- orthorhombic AuICl2 (Pnma): r²SCAN+rVV10 calculated minimum direct band gap with spin-orbit coupling 1.12 eV
- PbZnO2 (Pmn21): r²SCAN+rVV10 calculated minimum direct band gap with spin-orbit coupling 2.66 eV
- Ba3Ta6Si4O26 (P-62m): r2SCAN calculated minimum direct band gap with spin-orbit coupling 3.60 eV
- Mg2CdTeSe2 (Cmc21): r²SCAN+rVV10 calculated minimum direct band gap with spin-orbit coupling 2.29 eV
- orthorhombic perovskite SrPbO3: r2SCAN calculated minimum direct band gap with spin-orbit coupling 0.98 eV [observed: band gap = 1.76 eV (optical)]
- hexagonal Na2TaNbSe4 (P-6m2): r2SCAN calculated minimum direct band gap with spin-orbit coupling 0.91 eV
- orthorhombic BiGa(SeO3)3 (P212121): r2SCAN calculated minimum direct band gap with spin-orbit coupling 3.63 eV
- cubic K3SbO3 (P213): r2SCAN calculated minimum direct band gap with spin-orbit coupling 3.70 eV